* NaAgCdSe₂ (P3m1): r2SCAN volume 24 A^3/atom
* Ba5Zn2Al3Pb (P-6m2): r2SCAN volume 32 A^3/atom
* NaTlSe₂ (R3̄m): HSEsol volume 25 A^3/atom
* rock-salt ZnO: WC volume 10 A^3/atom [lab value: ZnO (P63mc): volume 11.90 Å³/atom (298 K, diffraction)]
* CsLiSO₄ (P31c): r²SCAN0 volume 16 A^3/atom [lab value: CsLiSO4 (Pnma): volume 16.19 Å³/atom (diffraction)]
* RbAgCl₂ (P4/mmm): LDA volume 25 A^3/atom
* CuHgSCl (Pmma): r²SCAN+D4 volume 22 A^3/atom [lab value: CuHgSCl (Pbam): volume 22.36 Å³/atom (diffraction)]
* ThTiGe₃ (P6₃/mmc): r2SCAN volume 20 A^3/atom
* ZnTe, -1.5% biaxial strain in the (110) plane: PBEsol volume 27 A^3/atom [lab value: unstrained ZnTe (F-43m): volume 28.22 Å³/atom (diffraction)]
* RbTaO₂(OH)₂ (Pnma): r2SCAN volume 11 A^3/atom
* C54 TiSi₂, +1% biaxial strain in the (001) plane: r2SCAN volume 14 A^3/atom [lab value: unstrained TiSi2 (Fddd): volume 14.14 Å³/atom (diffraction)]
* ZrBrCl2 (Amm2): rev-vdW-DF2 volume 28 A^3/atom
* RhO₃ (R3̄c): r2SCAN volume 10 A^3/atom
* TlBa₂SbO₆ (Fm3̄m): r2SCAN volume 15 A^3/atom
* TlBiSe₂ (I4/mcm): PBEsol volume 28 A^3/atom
* Mo₃Be (Pm3̄n): r²SCAN+rVV10 volume 14 A^3/atom
* LaIrSi₃ (I4mm), +1% biaxial strain in the (001) plane: PW91 volume 19 A^3/atom [lab value: unstrained LaIrSi3 (I4mm): volume 17.99 Å³/atom (diffraction)]
* chalcopyrite BeSiAs₂: r²SCANh volume 19 A^3/atom
* Au₂BeGa₂ (P3̄m1): r2SCAN volume 16 A^3/atom
* Ti₂AlC MAX phase, +0.75% biaxial strain in the (0001) plane: PBEsol volume 14 A^3/atom
* PbTiO₃ (P4mm), +3.6% biaxial strain in the (100) plane: WC volume 13 A^3/atom [lab value: unstrained PbTiO3 (P4mm): volume 12.68 Å³/atom (298 K, diffraction)]
* Ti4MoC3N2 (R-3m): r2SCAN volume 10 A^3/atom
* Gd2S3-type Sc₂O₃: r2SCAN volume 10 A^3/atom [lab value: Sc2O3 (Ia-3): volume 11.92 Å³/atom (diffraction)]
* InN, +4.5% biaxial strain in the (0001) plane: PET-MAD-S 1.6+D3(BJ) (machine-learned potential) volume 16 A^3/atom [lab value: unstrained InN (P63mc): volume 15.39 Å³/atom (diffraction)]